Computed values

At the DFT (r2SCAN) level, Ca5Mg6 (No. 12) shows an interband ε2 at 3 eV of 3.7 and an interband ε2 at 5 eV of 2.5.
At the DFT (r2SCAN) level, Mn2CuGa (P4/mmm) shows an elastic shear modulus of 51 GPa and an elastic modulus (E) of 129 GPa.
At the DFT (r2SCAN) level, Pd2PtZn3 (P4/mmm) shows a Pd 4d partial density of states at the Fermi level per eV per Pd atom of 0.10, a Pt 5d partial density of states at the Fermi level per eV per Pt atom of 0.11 and a Zn 3d partial density of states at the Fermi level per eV per Zn atom of 0.007.
According to r²SCAN+rVV10, C15H19NO (No. 2) has an elastic tensor component C45 of -0.4 GPa, an elastic tensor component C46 of 0.8 GPa and an elastic tensor component C56 of -0.3 GPa.
According to HSE06, on the structure from r²SCAN+U, Na14Cu7Ti5Sn2O28 (P2/m) has an ε∞ of 3.85.
At the r²SCAN+rVV10 level, Al(NO3)2F (Fdd2) shows a magnetic moment per atom of 0.00 μB per atom.
At the r²SCAN+rVV10 and r²SCAN level, γ′-GaSe (R-3m) shows a vibrational frequency with the highest IR intensity of 212 1/cm, an IR intensity of the most intense mode of 274 km/mol, a total integrated IR intensity of 294 km/mol and a frequency of the highest polar LO mode of 253 1/cm.
According to DFT (r2SCAN), a random alloy of W3.75Nb1.25Si3 (No. 140) has a ΔEf of -0.30 eV per atom.
According to DFT-PBEsol, SrNi2As2 (No. 139) has a lattice parameter a of 4.110 Å, a unit cell dimension c of 10.14 Å, a density ρ of 6.880 g/cc, an avg. NN distance rNN of 2.524 Å, a smallest first-neighbour distance of strontium of 3.226 Å and a longest Sr bond length in the first coordination shell of 4.110 Å. In experiments on it, a = 4.137, c = 10.188 Å (ThCr2Si2-type tetragonal, single crystal, 124 K, single-crystal x-ray diffraction).
At the DFT (r2SCAN) level, Sc3Cu8In (P3m1) shows a Sc 3d orbital occupancy per atom of 1.9, an occupied Sc 3d band center relative to the Fermi level of -2.18 eV, a Cu 3d orbital occupancy per atom of 9.7, an occupied Cu 3d band center relative to the Fermi level of -3.33 eV, an In 5s orbital occupancy per atom of 1.3 and an occupied In 5s band center relative to the Fermi level of -6.31 eV.
At the r²SCAN with spin–orbit coupling level, electrons in Na2BeF4 (No. 14) shows a Seebeck coefficient (1e+18 cm⁻³ doping, 600 K) of -523 μV K⁻¹, a Seebeck coefficient (1e+19 cm⁻³ doping, 600 K) of -326 μV K⁻¹ and a Seebeck coefficient (1e+20 cm⁻³ doping, 600 K) of -145 μV K⁻¹.
At the DFT (r2SCAN) level, Nb3Mo2Rh (No. 65) shows a real part of the relative permittivity at 633 nm of -13 and an imaginary dielectric function ε2(633 nm) of 41.
At the DFT (r2SCAN) level, Zr3PtC (No. 63) shows a ΔEf of -0.95 eV per atom.
At the r²SCAN+rVV10 level, a Hf(10-10)/Sm2O2Te(101) junction (remark: this method failed a lab check: work of separation) shows an interface separation energy of 1.61 J m⁻².
According to hybrid DFT (HSE06), Rb2LiYbCl6 (Fm-3m) has a calculated Eg (direct) of 3.56 eV.
At the DFT (r2SCAN) level, La2Pt3Ge (No. 25) shows a ΔEf of -1.16 eV per atom.